Task: estimate the r2SCAN meta-GGA result for the barium niobium fluoride BaNbF₆ in R3̄m, #166.
Answer: field gradient Vzz (Ba) 1.10 ×10²¹ V/m², field gradient's asymmetry (Ba) 0.00, quadrupole coupling size (Ba) 6.27 MHz, highest NQR line (Ba) 3.14 MHz, field gradient Vzz (Nb) -13.6 ×10²¹ V/m² and field gradient's asymmetry (Nb) 0.00

Q: What does r²SCAN+rVV10 give for SrLaAsTe in R3m (at 300 K)?
A: The frequency below which heat is carried in 100 nm grains (50%) is 66 cm-1 and the frequency below which heat is carried in 100 nm grains (90%) is 108 cm-1.

Task: estimate the GGA-PBEsol result for MgMnSe2 in P-4m2 (-1% biaxial strain in the (001) plane).
Answer: strain normal to the (001) plane 1.499 %

Task: estimate the r²SCAN+U result for the (112̄0) surface plane of lanthanum copper aluminum oxide La₂CuAlO₆ in R32, #155.
Answer: surface energy 1.4 J/m2

Task: estimate the r²SCAN+U result for the cesium vanadium fluoride CsVF₄ in P2/c, #13 (at T = 300 K).
Answer: lattice thermal conductivity within one 100 nm grain (a) 1.7 W/(m K), lattice thermal conductivity within one 100 nm grain (b) 0.66 W/(m K) and lattice thermal conductivity within one 100 nm grain (c) 1.8 W/(m K)

Task: estimate the r2SCAN meta-GGA result for the strontium silver bismuth oxide Sr₂AgBiO₆ in P2₁/c, #14.
Answer: electrons per atom (filled shells, O 2p) 5.1 and band centre from the valence band top (filled shells, O 2p) -1.54 eV

Task: estimate the r2SCAN meta-GGA result for intermetallic Zr₈Bi in I4/mmm, #139.
Answer: resistivity times mean free path along worst axis 19.3 ×10⁻¹⁶ Ω m²

Q: What does r2SCAN meta-GGA give for the complex formed by a vacancy on the Hf sublattice and a Ti-for-Hf substitution in o-HfO₂ in Pca2₁, #29 (remark: the host may rearrange around Ti_Hf–v_Hf(-1); Ti_Hf–v_Hf can rearrange into a lower defect; the host may rearrange around v_Hf(-1); v_Hf can rearrange into a lower defect)?
A: The binding energy (positive if they attract) (Ti_Hf(0) + v_Hf(-1) → Ti_Hf–v_Hf(-1)) is 0.43 eV.

Task: estimate the r²SCAN+U shifted to the HSE06 gap result for LiFeSe4O10 in Pnc2.
Answer: refractive index at 589 nm (along a) 2.06, refractive index at 589 nm (along b) 2.11 and refractive index at 589 nm (along c) 2.16

Task: estimate the r2SCAN meta-GGA result for intermetallic ZrNi₂Al₅ in I4/mmm, #139.
Answer: highest phonon energy 51 meV

Task: estimate the r²SCAN with HSE06's shift result for amorphous Al42Mg24Hf22Y12 oxide (remark: a learned potential made the glass).
Answer: theoretical Tauc gap 5.671 eV and refractive index at 633 nm 1.838

Task: estimate the r2SCAN meta-GGA result for the complex formed by a Ga-for-Hf substitution and a F-for-O substitution in hafnium zirconium oxide HfZrO₄ in Pc, #7 (ordered alloy) (remark: the host may rearrange around F_O–Ga_Hf(-2)).
Answer: binding energy (positive if they attract) (F_O(-1) + Ga_Hf(-1) → F_O–Ga_Hf(-2)) 1.02 eV

Task: estimate the r2SCAN meta-GGA result for Pb₅(PO₄)₃F in P6₃/m, #176.
Answer: mean electron effective mass 1.50 m_e

Q: What does r2SCAN meta-GGA give for the indium gallium aluminum sulfide In₂GaAlS₆ in C2/c, #15?
A: The highest polar longitudinal frequency is 500 cm-1.

Q: What does r2SCAN meta-GGA give for cubic Ti₂C?
A: The unscreened plasma energy of free electrons is 2.65 eV, the lowest plasmon is 17.40 eV, the plasmonic quality −ε1/ε2 at 633 nm is 0.22, the sunlight absorbed by an opaque piece is 46 %, the daylight through a 10 nm film is 35 % and the mean interband ε2 from 800 to 2500 nm is 39.

Q: What does MACE-MPA-0 (machine-learned potential) give for RhGeO4 in Cmmm (+1% uniaxial strain along [010])?
A: The lowest optical phonon at the zone centre (negative if imaginary) is 83.23 cm⁻¹.

Task: estimate the r2SCAN meta-GGA result for Ce₂Ti₂O₅S₂ in I4/mmm, #139.
Answer: volume 16 Å³/atom

Task: estimate the r²SCAN with spin–orbit coupling result for the cesium mercury palladium chloride Cs₂HgPdCl₆ in I4/mmm, #139 (remark: The undoped crystal's own electrons and holes change the coefficient by 10 μV/K or more up to 10¹⁸ per cm³ at 900 K, and the second set's often at heavier doping and lower temperature too. Those values hang on the gap, and on giving electrons and holes the same relaxation time. r2SCAN usually makes a gap too narrow. HSE06 gives these bands a gap of 2.15 eV).
Answer: undoped Seebeck coefficient with scattering by density of states (600 K) -64 μV/K and undoped Seebeck coefficient with scattering by density of states (900 K) 8 μV/K

Task: estimate the r²SCAN+rVV10, against HSE06's band edges result for interstitial H in SrCu2SiSe4 in I-42m.
Answer: defect's donor level, below the conduction-band bottom 1.45 eV, defect's acceptor level, above the valence-band top 0.74 eV, defect's deepest level, from the nearer band edge 0.74 eV and formation energy of interstitial H⁺ at the valence-band top 1.06 eV

Q: What does r2SCAN meta-GGA give for intermetallic La₂NiZn in P2₁/m, #11?
A: The unscreened plasma energy of free electrons is 2.57 eV, the least unscreened plasma energy over polarisations is 2.08 eV, the lowest plasmon is 11.75 eV, the plasmonic quality −ε1/ε2 at 633 nm is 0.28, the sunlight absorbed by an opaque piece is 39 % and the daylight through a 10 nm film is 27 %.

Task: estimate the r2SCAN meta-GGA result for the (110) surface of NiPdSi2 in Pmc21 (no spin).
Answer: work function 4.8 eV

Q: What does r2SCAN meta-GGA give for C54-TiSi₂?
A: The volume is 14 Å³/atom.
When it is measured, the volume is 14.14 Å³/atom (diffraction).

Q: What does HSE06 hybrid DFT give for Na₅Nd₄Ge₄O₁₆F in I4̄, #82 (remark: 4f levels left out)?
A: The theoretical least direct gap is 5.62 eV.

Q: What does r²SCAN+rVV10 give for Tc2O7 in Pbca?
A: The energy above hull is 0.0 meV/atom, the cohesive energy is 5.08 eV/atom and the density is 3.91 g/cm³.
Measurements on it find a density of 3.5 g/cm³.